First-principles data

stannite Cu$_2$HgSnSe$_4$, [001]–[110] shear strain: +3%
functional: DFT (PBEsol)
lowest optical-branch frequency at the BZ center (negative for an imaginary mode): 35.96 1/cm

monoclinic Rh$_6$IrCu (C2/m, no. 12)
functional: DFT (r2SCAN)
interband ε$_2$ at 3 eV: 16
interband ε$_2$ at 5 eV: 4.4

Sc3Co8Zn (R3m)
functional: r²SCAN with spin–orbit coupling
magnetocrystalline anisotropy constant: 0.41 MJ/m³
MAE: 0.051 meV per magnetic atom
magnetocrystalline anisotropy field μ₀H_A: 1.4 T
magnetic hardness parameter κ: 0.95
theoretical maximum energy product: 114 kJ/m³
μ₀M_spin: 0.76 T

monoclinic YSc$_2$GaN$_4$ (Pm, no. 6)
functional: DFT (PBEsol)
lowest optical-branch frequency at the BZ center (negative for an imaginary mode): 83.83 1/cm
mean electronic dielectric constant ε$_∞$: 7.084
n$_{avg}$ (long-wavelength limit, mean over directions): 2.662

monoclinic CeAsO$_3$ (P2$_1$/c, no. 14)
functional: r²SCAN+U
d ln M/d ln V: 0.05
K: 92.1 GPa

hexagonal Mg$_2$PtSi (P6$_3$/mmc, no. 194)
functional: DFT (r2SCAN)
K$_0$: 108 GPa

triclinic C$_{12}$H$_{19}$Ga (P-1, no. 2)
functional: r²SCAN+rVV10
average net Bader charge per Ga atom: 1.31 e
average net Bader charge per C atom: -0.13 e
average net Bader charge per H atom: 0.01 e

antiperovskite Sr$_3$GeO (Pnma, no. 62), hole-type charge carriers
functional: r²SCAN with spin–orbit coupling
remark: The undoped crystal's own electrons and holes change the coefficient by 10 μV/K or more up to 10¹⁸ per cm³ at 600 K and up to 10¹⁹ at 900 K, and the second set's often at heavier doping and lower temperature too. Those values hang on the gap, and on giving electrons and holes the same relaxation time. r2SCAN usually makes a gap too narrow. HSE06 gives these bands a gap of 0.70 eV
peak thermoelectric power factor per relaxation time at 600 K: 18 ×10¹⁰ W/(m K² s)

cubic Mn$_2$RhSi (F-43m, no. 216)
functional: DFT (r2SCAN)
bare Drude plasma energy: 3.14 eV
energy of the lowest-lying plasmon: 18.73 eV
solar absorptance at zero transmittance: 48 %
VLT (10 nm film): 22 %
average interband ε₂ between 800 and 2500 nm: 27

brownmillerite Sr$_2$Fe$_2$O$_5$ (Pbcm, no. 57)
functional: r²SCAN+U
44 component of the elastic stiffness tensor in Voigt notation: 67.4 GPa
55 component of the elastic stiffness tensor in Voigt notation: 62.6 GPa
66 component of the elastic stiffness tensor in Voigt notation: 52.1 GPa

orthorhombic Ca$_6$RhAg$_5$ (Cmmm, no. 65)
functional: DFT (r2SCAN)
formation enthalpy: -0.29 eV/atom

orthorhombic GaAl$_3$N$_4$ (Amm2, no. 38), biaxially strained by -0.5% in the (001) plane
functional: hybrid DFT (HSE06)
calculated electronic band gap: 4.39 eV
observed: Al0.75Ga0.25N (alloy, wurtzite, P63mc): band gap 5.25 eV (film, 300 K, deep-UV photoluminescence)

orthorhombic cesium azidotetrazolate (P2$_1$2$_1$2$_1$, no. 19), (110) slab, N-terminated, with N (out of CsN), 2 N (out of CN$_4$), 2 N (out of 3 N), C, CsN, N (out of 3 N), CN$_2$ (out of CN$_4$), Cs (out of CsN), N and N beneath, from the bulk band edges
functional: hybrid DFT (HSE06)
surface ionization potential: 6.54 eV

hexagonal Y$_3$Mg$_3$IrCuGa (P-6, no. 174)
functional: DFT (r2SCAN)
volume per atom: 21.6 Å^3/atom

tetragonal V$_2$Ni$_3$ (I4/mmm, no. 139)
functional: DFT (r2SCAN)
lowest optical-branch frequency at the BZ center (negative for an imaginary mode): 125.4 1/cm

LaAsTe(001)/MgGeO$_3$(110) interface
functional: r²SCAN+rVV10 with HSE06 band edges
valence-band offset (film minus the substrate): 4.19 eV
conduction-band offset (film minus the substrate): 0.0643 eV

monoclinic InAs$_3$O$_9$ (Cc, no. 9)
functional: DFT (r2SCAN)
refractive index for light polarized at θ = 18° from z and φ = 0° from x: 1.719
n (E ∥ b): 1.743
refractive index for light polarized at θ = 72° from z and φ = 180° from x: 1.748

cubic HfTi$_7$N$_8$ (Fm-3m, no. 225)
functional: DFT (r2SCAN)
remark: metallic, and in good metals electrons carry most of the heat
κ$_e$ (Wiedemann–Franz, 300 K): 34 W/m-K
B/G: 1.51
longitudinal sound velocity: 9.09 km/s
shear sound velocity: 5.39 km/s
Debye velocity: 5.97 km/s
θ$_D$: 831 K
minimal lattice thermal conductivity (k$_{min}$): 2.4 W/m-K

monoclinic SnGe$_5$SeTe$_5$ (Pm, no. 6)
functional: DFT (r2SCAN)
unit-cell parameter a: 7.842 Å
unit-cell edge length b: 4.198 Å
unit-cell parameter c: 10.35 Å

rhombohedral NaLi$_2$InBr$_6$ (R3, no. 146)
functional: r²SCAN+rVV10
shortest Li–Br bond length: 2.65 Å
shortest In–Br bond length: 2.68 Å
shortest Na–Br bond length: 2.84 Å

YMgRhPd (F-43m)
functional: DFT (r2SCAN)
number of 4d electrons per yttrium atom in filled states: 2.2
occupied Y 4d band centre relative to E$_F$: -2.80 eV
number of 4d electrons per rhodium atom in filled states: 8.6
occupied Rh 4d band centre relative to E$_F$: -2.26 eV
number of 4d electrons per palladium atom in filled states: 9.4
occupied Pd 4d band centre relative to E$_F$: -3.52 eV

C9H6FNO3S (P-1)
functional: r²SCAN+rVV10 shifted to the HSE06 gap
refractive index at 589 nm for light polarized at 25° to b: 1.57
refractive index at 589 nm in a direction 29° from the a axis: 1.87
refractive index at 29° from [001] at a wavelength of 589 nm: 2.07

orthorhombic Y$_3$AlSe$_2$ (Immm, no. 71), (001) slab, thickness t = 19.0 Å
functional: DFT (LDA)
calculated electronic band gap: 0.00 eV

Hf2Ta2AlC3 (P63/mmc)
functional: DFT (r2SCAN)
11 component of the elastic stiffness tensor in Voigt notation: 446 GPa
12 component of the elastic stiffness tensor in Voigt notation: 104 GPa
13 component of the elastic stiffness tensor in Voigt notation: 120 GPa
33 component of the elastic stiffness tensor in Voigt notation: 395 GPa
44 component of the elastic stiffness tensor in Voigt notation: 173 GPa